First-principles data

Ag3 Ga1 Se4 Sr1 (Fdd2, no. 43) was studied in DFT (r2SCAN), where its theoretical min. direct gap equals 0.76 eV.

Cl2 Pt1 Se2 (C2/m, no. 12) was studied in r²SCAN+rVV10, where its theoretical min. direct gap equals 1.27 eV and its theoretical fundamental gap including spin–orbit effects equals 1.11 eV.

Within r²SCAN+rVV10, Cl6 Cs1 Ge2 Na1 (C2/c, no. 15) is found to have a theoretical min. direct gap of 4.05 eV.

Within GW (G₀W₀@r²SCAN), titanite-type CaAlTaO₅ is found to have a theoretical min. direct gap of 6.48 eV, a quasiparticle weight at the valence band maximum of 0.77, a QP weight at the CBM of 0.82, a theoretical fundamental gap including spin–orbit effects of 6.33 eV and a theoretical direct band gap with SOC of 6.43 eV.

Within hybrid DFT (HSE06), O16 Ti3 V5 (Cm, no. 8) is found to have a theoretical min. direct gap of 2.27 eV.

Bi6 I12 Pb1 Pt1 (R3̄, no. 148) was studied in hybrid DFT (HSE06), where its theoretical min. direct gap equals 1.84 eV, its theoretical fundamental gap including spin–orbit effects equals 1.02 eV and its theoretical direct band gap with SOC equals 1.13 eV.

Within HSE06+D3, ZrI₂ (zirconium(II) iodide) (P6₃/mmc, no. 194) is found to have a theoretical min. direct gap of 1.42 eV, a density ρ of 6.74 g cm⁻³ and an energy relative to competing phases of -84 meV per atom. Experiment gives ZrI2 (α (β-MoTe2 type), P21/m) a band gap of 0.1 eV (approximate, electrical).

Within r²SCAN+rVV10, Rb2Pu2ZrTe6 (C2/m) is found to have a theoretical min. direct gap of 0.61 eV and a theoretical fundamental gap including spin–orbit effects of 0.54 eV.

Al₂Mo₃O₁₂ (aluminium molybdate) (Pbcn, no. 60) was studied in r²SCAN+U, where its theoretical min. direct gap equals 4.30 eV.

Within DFT (r2SCAN), Ac2 O6 Pt1 Sr1 (P2₁/c, no. 14) is found to have a theoretical min. direct gap of 2.76 eV and a theoretical fundamental gap including spin–orbit effects of 2.60 eV.

Co1 F6 Ge1 (R3̄, no. 148) was studied in GW (G₀W₀@r²SCAN), where its theoretical min. direct gap equals 6.62 eV, its theoretical fundamental gap including spin–orbit effects equals 6.59 eV, its quasiparticle weight at the valence band maximum equals 0.76 and its QP weight at the CBM equals 0.86.

ZrO₂ (zirconium(IV) oxide) (Pbcn, no. 60) was studied in DFT (r2SCAN), where its theoretical min. direct gap equals 4.85 eV. In experiments on ZrO2 (monoclinic, P21/c), the smallest direct gap is 5.3 eV (electron energy loss spectroscopy).

Within HSEsol, smithsonite (ZnCO3) (R-3c) is found to have a theoretical min. direct gap of 6.84 eV.

Ag2 Li1 O4 Pu1 (P2/m, no. 10) was studied in r²SCAN+U, where its theoretical min. direct gap equals 1.46 eV and its theoretical fundamental gap including spin–orbit effects equals 1.36 eV.

Within r²SCAN+rVV10, C₁₂H₁₁NO₆ (P1̄, no. 2) is found to have a theoretical min. direct gap of 2.43 eV.

chalcopyrite silver aluminium diselenide was studied in HSE06+D3, where its theoretical min. direct gap equals 2.44 eV, its theoretical fundamental gap including spin–orbit effects equals 2.40 eV, its density ρ equals 5.14 g cm⁻³ and its energy relative to competing phases equals -33 meV per atom. As measured, it has a band gap of 2.55 eV and a density of 5.07 g/cm³ (chalcopyrite, X-ray).